DFT-HSE06 predicts that CsAuF4 (Immm) has a computed direct band gap of 4.76 eV.
DFT-PBEsol gives AlAs (ε_[001] = -0.5%, uniaxial) an atomic volume of 22.9 Å³/atom. Experimentally, unstrained AlAs (F-43m) has a volume of 22.67 Å³/atom (diffraction).
DFT-r2SCAN gives SrPbO2 (R-3m) a magnetic moment of 0.00 μB per atom.
r²SCAN+U+rVV10 predicts that Bi2CoO2F4 (I4/mmm) has an atomic volume of 13.0 Å³/atom.
PET-OMAD-S (machine-learned potential) gives GaSb (remark: without LO-TO splitting) a highest optical phonon frequency at Γ of 214 cm^-1. Experiment gives GaSb (F-43m) a highest zone-centre phonon of 225.6 cm⁻¹ (zinc blende, Raman scattering).
EAM (force field) gives hcp Mg (+1.5% biaxial strain in (0001), no Poisson relaxation) a lowest optical phonon frequency at Γ (imaginary shown as negative) of 110.7 cm^-1.
DFT-HSE06 predicts that CsTlPo2 (I4/mcm) has a computed direct band gap of 1.06 eV.
DFT-r2SCAN gives Rb3UTaO7 (Cmcm) a D_calc of 6.57 g cm⁻³, an energy relative to competing phases of 8 meV atom⁻¹ and an E_coh per atom of 5.80 eV atom⁻¹.
DFT-r2SCAN gives ordered Nb0.5Ta0.5Mo (Cmmm) (remark: doubtful) an average Fermi velocity of 6.126 10⁵ m/s.
DFT-r2SCAN gives 1T-Nb2CS2 (P-3m1) an enthalpy of formation of -1.03 eV atom⁻¹.
DFT-PBEsol predicts that SrNa (Pm-3m) has an electron-phonon coupling strength λ of 0.130 and an electron MFP at 300 K of 25.97 nm.
r²SCAN+rVV10 predicts that orthorhombic BaCl2 has an enthalpy of formation of -3.03 eV atom⁻¹. Experimentally, it has a formation enthalpy of -858.6 kJ/mol (α, 298.15 K, solution calorimetry).
r²SCAN+rVV10 gives Cs2KYBr6 (C2/c) an atomic volume of 40.1 Å³/atom.
r²SCAN+rVV10 predicts that Ca2RuO3Cl (Pc) has a maximum local magnetic moment of 0.55 μB, a μ0M of 0.00 T and an energy of the lowest non-ferromagnetic order relative to the ferromagnetic state of -3 meV per magnetic atom.
DFT-PBEsol predicts that γ′-TaCo3 (uniaxial [001] strain of +2%, laterally clamped) has a resistivity–mean free path product in the basal plane of 9.594 10⁻¹⁶ Ω m², a ρλ along the c-axis of 9.435 10⁻¹⁶ Ω m², an E_strain of 5.836 meV atom⁻¹ and an applied uniaxial stress (σ > 0 for tension) of 7.838 GPa.
DFT-r2SCAN predicts that Li2CaAmH6 (Fm-3m) has a D_calc of 5.15 g cm⁻³, an energy relative to competing phases of 29 meV atom⁻¹, an E_coh per atom of 2.69 eV atom⁻¹ and an electronic density of states at the Fermi level N(EF) of 0.04 per eV per atom.
DFT-PBEsol gives SrCAs2 (R-3m) an atomic volume of 33.1 Å³/atom.
DFT-HSE06 predicts that merwinite (Ca3MgSi2O8) has a computed band gap of 6.75 eV.
r²SCAN with the coupling to phonons gives Sn6As2P3S (Cmmm) a linear specific heat coefficient at the r2SCAN level of 18.15 mJ/(mol K²).
DFT-r2SCAN gives B2NAs (P-4m2) (under biaxial strain of +2% in the (001) plane) a strain component in the direction normal to (001) of -0.914 %.
DFT-r2SCAN gives ordered In0.5Al0.5N (R-3m) (using the ScAlN2 cell parameters) a computed Eg (direct) of 3.441 eV. Measurements on In0.5Al0.5N (alloy, wurtzite, P63mc) find an optical gap of 2.56 eV (film, sputtered on sapphire, degenerate n-type 10^20-10^21 cm-3, Burstein-Moss shifted).
DFT-HSE06 gives SnS2 (R-3m) a computed band gap of 2.26 eV. Experimentally, SnS2 (P-3m1) has a band gap of 2.2 eV (298 K, direct).
DFT-r2SCAN gives Li2GeO3 (P2_1/c) a D_calc of 3.48 g cm⁻³, an energy relative to competing phases of 20 meV atom⁻¹ and an E_coh per atom of 4.71 eV atom⁻¹. Experimentally, Li2GeO3 (Cmc21) has a density of 3.53 g/cm³ (294 K).
DFT-r2SCAN predicts that L12 MnPt3 has a D_calc of 17.80 g cm⁻³, an energy relative to competing phases of -41 meV atom⁻¹, an E_coh per atom of 5.58 eV atom⁻¹ and an electronic density of states at the Fermi level N(EF) of 0.72 per eV per atom.
DFT-PBE gives GdSn3 (Pm-3m) a magnetic moment of 0.00 μB per atom.
DFT-PBEsol predicts that GaAl2BN4 (I-42m) (under biaxial strain of +0.8% in the (100) plane) has an atomic volume of 9.4 Å³/atom.
linear response in r²SCAN predicts that LuYRh2 (P4/mmm) has an electron-phonon mass enhancement parameter λ at the r2SCAN level of 0.08.
DFT-r2SCAN gives AlO(OH) (Cmc2_1) an enthalpy of formation of -2.49 eV atom⁻¹. As measured, AlO(OH) (Cmc21) has a formation enthalpy of -995.3 kJ/mol (powder, high-temperature oxide-melt calorimetry).
B3LYP gives rock-salt SrS (Fm-3m) (+2.4% uniaxial strain along [111]) a computed band gap of 4.23 eV. Experiment gives unstrained SrS (Fm-3m) a band gap of 4.1 eV (298 K).
DFT-HSE06 gives Pb3O4 (Pbam) a computed direct band gap of 2.41 eV.
r²SCAN+rVV10 predicts that YReC (P4_2/mmc) has an enthalpy of formation of -0.07 eV atom⁻¹.
PBEsol+DMFT at 600 K with a fixed double counting gives Zr3Fe (C2/m) (double counting: fixed, kelvin: 600) a proportion of states on the magnetic ions at the poorer edge of the DMFT band gap, defined as 0 if the gap is absent or set by a broad band of 0.0 %.